Q: What does HSE06 give for Mn4VN5 [I-4]?
A: The calculated minimum direct energy gap is 0.76 eV.

Task: estimate the GW (G0W0@r²SCAN) result for the bismuth iron gallium oxide Bi2FeGaO6 [Cm].
Answer: calculated minimum direct energy gap 3.31 eV, quasiparticle renormalization factor Z at the VBM 0.73 and QP renormalization factor Z_CBM 0.79

Q: What does r2SCAN give for Ca2CmO4 [Pbam]?
A: The calculated minimum direct energy gap is 0.63 eV.

Task: estimate the r2SCAN result for the iron aluminum silicide Fe3Al2Si3 [P-1].
Answer: calculated minimum direct energy gap 0.43 eV
Experiment gives Fe3Al2Si3 (P-1) a band gap of 0.18 eV (polycrystal, Arrhenius plot of resistivity).

Task: estimate the HSE06 result for X2-scandium oxyorthosilicate.
Answer: calculated minimum direct energy gap 6.43 eV

Task: estimate the HSE06 result for LiWCl6 [P1].
Answer: calculated minimum direct energy gap 1.24 eV

Q: What does HSE06 give for the lanthanum actinium nitride LaAc3N4 [Cmmm]?
A: The calculated minimum direct energy gap is 0.53 eV, the calculated SOC-corrected band gap is 0.17 eV and the calculated lowest direct bandgap including spin-orbit interaction is 0.17 eV.

Task: estimate the SCAN result for cubic barium titanate.
Answer: calculated minimum direct energy gap 2.29 eV
Measurements on it find a band gap of 3.41 eV (thermal gap from high-temperature equilibrium conductivity (above 600 C), conductivity minimum vs PO2).

Task: estimate the HSE06 result for KHS3 [P21].
Answer: calculated minimum direct energy gap 2.95 eV and calculated SOC-corrected band gap 2.84 eV

Task: estimate the HSE06 result for Si3P4 [I-42m].
Answer: calculated minimum direct energy gap 1.29 eV

Q: What does r2SCAN give for TaWFeCoGeSi [Pmm2]?
A: The calculated minimum direct energy gap is 1.10 eV.

Task: estimate the HSE06 result for Sr2CeS4 [Pbam].
Answer: calculated minimum direct energy gap 2.39 eV, calculated SOC-corrected band gap 2.22 eV and calculated lowest direct bandgap including spin-orbit interaction 2.33 eV

Q: What does HSE06 give for C12H8CuN4O2 [P-1]?
A: The calculated minimum direct energy gap is 3.30 eV.

Q: What does HSE06 give for Na2LiTlP2O7 [C2221]?
A: The calculated minimum direct energy gap is 5.54 eV.

Q: What does G0W0@r²SCAN give for thulium(III) sulfide [Ia-3] (based on the r2SCAN crystal structure) (remark: 4f levels left out)?
A: The calculated minimum direct energy gap is 3.87 eV.

Q: What does HSE06 give for Ga(OH)3 [R-3]?
A: The calculated minimum direct energy gap is 6.22 eV and the calculated SOC-corrected band gap is 6.14 eV.

Task: estimate the HSE06 result for lithium cuprate [C2/m].
Answer: calculated minimum direct energy gap 3.84 eV

Task: estimate the HSE06 result for RbSr2NbO5 [Immm].
Answer: calculated minimum direct energy gap 4.39 eV and calculated SOC-corrected band gap 4.31 eV

Q: What does B3LYP give for titanium dioxide [Pmmn]?
A: The calculated minimum direct energy gap is 4.90 eV and the density is 3.43 g/cm³.
In the lab, TiO2 (anatase, I41/amd) shows a smallest direct gap of 3.98 eV (experiment quoted from earlier work). In the lab, TiO2 (tetragonal) shows a density of 4.23 g/cm³ (298 K).

Task: estimate the HSE06 result for ordered Mg0.2Hg0.8Se [I-4m2].
Answer: calculated minimum direct energy gap 0.41 eV, calculated SOC-corrected band gap 0.30 eV and calculated lowest direct bandgap including spin-orbit interaction 0.30 eV

Q: What does HSE06 give for the potassium strontium cerium fluoride K2SrCeF8 [I-4m2]?
A: The calculated minimum direct energy gap is 4.77 eV, the calculated SOC-corrected band gap is 4.60 eV and the calculated lowest direct bandgap including spin-orbit interaction is 4.62 eV.

Task: estimate the HSE06 result for Ni(HSeO3)2·4H2O [C2/c].
Answer: calculated minimum direct energy gap 5.85 eV

Task: estimate the HSE06 result for Rb2Pa(BO3)2 [R-3m].
Answer: calculated minimum direct energy gap 2.90 eV

Task: estimate the HSE06 result for the strontium gold fluoride SrAu2F8 [Pnnm].
Answer: calculated minimum direct energy gap 4.76 eV, calculated SOC-corrected band gap 4.56 eV and calculated lowest direct bandgap including spin-orbit interaction 4.60 eV

Q: What does HSE06 give for the strontium ruthenium molybdenum oxide Sr2RuMoO8 [I-4]?
A: The calculated minimum direct energy gap is 2.54 eV.

Q: What does HSE06 give for the copper mercury titanium sulfide Cu2HgTiS4 [P-42m]?
A: The calculated minimum direct energy gap is 2.29 eV.

Task: estimate the r²SCAN+U result for the nickel scandium neptunium oxide NiSc2NpO8 [C2/m].
Answer: calculated minimum direct energy gap 0.84 eV and calculated SOC-corrected band gap 0.59 eV

Task: estimate the HSE06 result for the sodium thallium yttrium chloride Na2TlYCl6 [R-3].
Answer: calculated minimum direct energy gap 5.52 eV, calculated SOC-corrected band gap 5.10 eV and calculated lowest direct bandgap including spin-orbit interaction 5.10 eV

Q: What does r²SCAN+U give for the silver cobalt oxide AgCoO3 [P-1]?
A: The calculated minimum direct energy gap is 0.30 eV.

Q: What does HSE06 give for UAsSe4 [P2/m]?
A: The calculated minimum direct energy gap is 1.71 eV.

Q: What does HSE06 give for the cesium gallium oxide Cs3GaO3 [C2/m]?
A: The calculated minimum direct energy gap is 4.26 eV and the calculated SOC-corrected band gap is 4.26 eV.

Q: What does HSE06 give for scandium(III) sulfide [R-3c]?
A: The calculated minimum direct energy gap is 2.80 eV and the calculated SOC-corrected band gap is 2.56 eV.
In the lab, Sc2S3 (Fddd) shows a band gap of 2.8 eV and a band gap of 2.53 eV (powder, diffuse reflection spectroscopy).